First-principles data

## LiPd in P-6m2
PBEsol results
theoretical density: 6.982 g/cm3
average nearest-neighbour interatomic distance: 2.607 angstrom
unit-cell edge length a: 2.741 angstrom
length of lattice vector c: 4.143 angstrom
mean bond length between the Pd site and its 12 nearest neighbours: 2.674 angstrom
experiment: a = 2.767, c = 4.149 Å (diffraction)

## strontium selenide in Fm-3m, in the BaSe lattice
LDA results
me*: 0.19 m0

## Ti2Ir2ZnSn2 in R3m
r²SCAN results
calculated Kane energy EP of the lowest direct interband transition: 0.26 eV

## ThScAs in I4/mmm
r²SCAN results
maximum local moment m_max: 0.41 Bohr magnetons
magnetisation μ0M: 0.00 T
absolute DOS spin polarization at EF: 0.0 %
energy by which FM order is favored over the best competing order: -7 meV per magnetic atom